Simulation summary

La4PtTe2S (P2/m) by r2SCAN+rVV10 -> g(EF) 0.58 per eV per atom
CaTiSb(PO4)3 (R3c) by r2SCAN meta-GGA -> pressure derivative of the band gap 13.2 meV/GPa, calculated volumetric deformation potential of the energy gap -1.10 eV, bulk modulus (K) 83.9 GPa
AgCu2SbS4 (I-42m), N-for-S substitution by r2SCAN with HSE06 band edges -> (0/−) thermodynamic transition level above the valence band edge 0.02 eV, (0/−) thermodynamic transition level below the conduction band edge 0.69 eV
La2Pd2Si (Immm) by r2SCAN meta-GGA -> formation energy per atom -0.87 eV per atom
Mo2C (Pbcn) by r2SCAN meta-GGA -> free-carrier plasma frequency 4.53 eV, RMS Fermi velocity 4.29 ×10⁵ m/s, product of electrical resistivity ρ and carrier mean free path λ 11.1 ×10⁻¹⁶ Ω m², ωp,min 4.07 eV, plasma frequency along the direction where it is highest 4.85 eV, product of resistivity and electron mean free path along the most favourable axis 9.64 ×10⁻¹⁶ Ω m²
Ti2CAs (R3m) by SevenNet-0 (machine-learned potential) -> frequency of the lowest Γ-point optical mode (negative values denote imaginary frequencies) 152.5 cm-1
ZrCu7In5 (Imm2) by r2SCAN meta-GGA -> volume-normalized absorption cross section of a small nanosphere in water (400–700 nm) 13 μm²/μm³, volume-normalized absorption cross section of a small nanosphere in water (700–1350 nm) 4.6 μm²/μm³
Tl2PbHgBr6 (R3) by r2SCAN+rVV10 -> energy above the ground-state hull 66 meV per atom, E_coh per atom 2.56 eV per atom, ρ 6.20 g/cm^3, ΔHf (incl. SOC) -0.749 eV per atom
PdNiGe (P4/nmm) by SevenNet-0 (machine-learned potential) -> volume per atom 13.9 Å³ per atom
Ni9SnSi2 (P4/mmm) by r2SCAN meta-GGA -> zz component of the Sn electric-field-gradient tensor in its principal axis system 3.72 ×10²¹ V/m², asymmetry parameter of the electric field gradient at Sn 0.00, zz component of the Si electric-field-gradient tensor in its principal axis system -0.34 ×10²¹ V/m², asymmetry parameter of the electric field gradient at Si 0.00
Hf4C2BiSb (P-6m2) by r2SCAN meta-GGA -> K0 144 GPa
CaMg2Cu2Si2 (R-3m) by r2SCAN meta-GGA -> unscreened free-carrier plasma energy ħω_p 4.04 eV, minimum unscreened plasma energy over polarizations 3.08 eV, lowest plasmon frequency 1.04 eV, width of the transparency window above the plasmon 0.00 eV, opaque-surface solar absorptance α_sol 54 %, visible light transmittance of a 10 nm film 31 %
Mn2FePd5 (I4/mmm) by r2SCAN meta-GGA -> Mn 3d orbital occupancy per atom 5.4, occupied Mn 3d band centre relative to EF -3.21 eV, Fe 3d orbital occupancy per atom 6.4, occupied Fe 3d band centre relative to EF -3.94 eV, Pd 4d orbital occupancy per atom 9.4, occupied Pd 4d band centre relative to EF -3.00 eV
K3La2PrS6 (C2/m) by r2SCAN+rVV10 (remark: 4f levels left out) -> energy above the ground-state hull 0.0 meV per atom, ρ 3.55 g/cm^3
Sc6WO12 (R-3) by r2SCAN meta-GGA -> Eg (r2SCAN, no SOC) 3.63 eV
HfPd12Au6 (R-3) by r2SCAN meta-GGA -> Hf-5d N(EF) per eV per Hf atom 0.17, Pd-4d N(EF) per eV per Pd atom 0.43, Au-5d N(EF) per eV per Au atom 0.11
AgGaP2Se6 (C2) by DFT-LDA -> volume per atom 22.3 Å³ per atom; vs measured: AgGaP2Se6 (P-31c): volume = 23.44 Å³/atom (diffraction)
KAc2Cl7 (R-3m) by r2SCAN+rVV10 -> electron effective mass in the ab plane 1.4 m0, c-axis electron effective mass 3.1 m0
La2Pt8Sb (Amm2) by r2SCAN meta-GGA -> K0 156 GPa
aluminum nitride, Cr at an interstitial site by HSE06 hybrid DFT -> zero-phonon line for hole capture in charge state +1 2.87 eV, dFC (hole capture, initial charge state +1) 0.68 eV, mean phonon energy ħω for hole capture at q = +1 91 meV, lower limit on the Huang–Rhys factor for hole capture by a center of charge +1 7.5, crossing-point barrier for nonradiative multiphonon hole capture by the center in charge state +1 1.75 eV, luminescence peak if a centre of charge +1 captures a hole radiatively 2.19 eV
YbOCl (R-3m) by r2SCAN+rVV10 and HSE06 -> high-frequency relative permittivity 3.36, phonon contribution to the static permittivity 3.81, real part of the refractive index 1.83, Δn 0.092, reflectivity below the band gap 0.087, electronic contribution to the polarizability 5.76 Å³ per formula unit
Tm2O2S (P-3m1), at 300 K by r2SCAN meta-GGA -> lattice thermal conductivity along the a axis within a single 100 nm grain 11 W/m-K, phonon thermal conductivity in the b direction inside one 100 nm grain 11 W/m-K, lattice contribution to the thermal conductivity along c within one grain of size 100 nm 5.1 W/m-K
Ba6Ge2ON (Fm-3m) by r2SCAN+rVV10 -> color coordinate L* 64, CIELAB a* 0.00, colour coordinate b* -4, chroma (C*ab) 4
ErOs2Si2 (I4/mmm) by r2SCAN meta-GGA -> Er 5d orbital occupancy per atom 2.0, occupied Er 5d band centre relative to EF -2.98 eV, Os 5d orbital occupancy per atom 7.3, occupied Os 5d band centre relative to EF -2.72 eV, Si 3p orbital occupancy per atom 2.8, occupied Si 3p band centre relative to EF -4.07 eV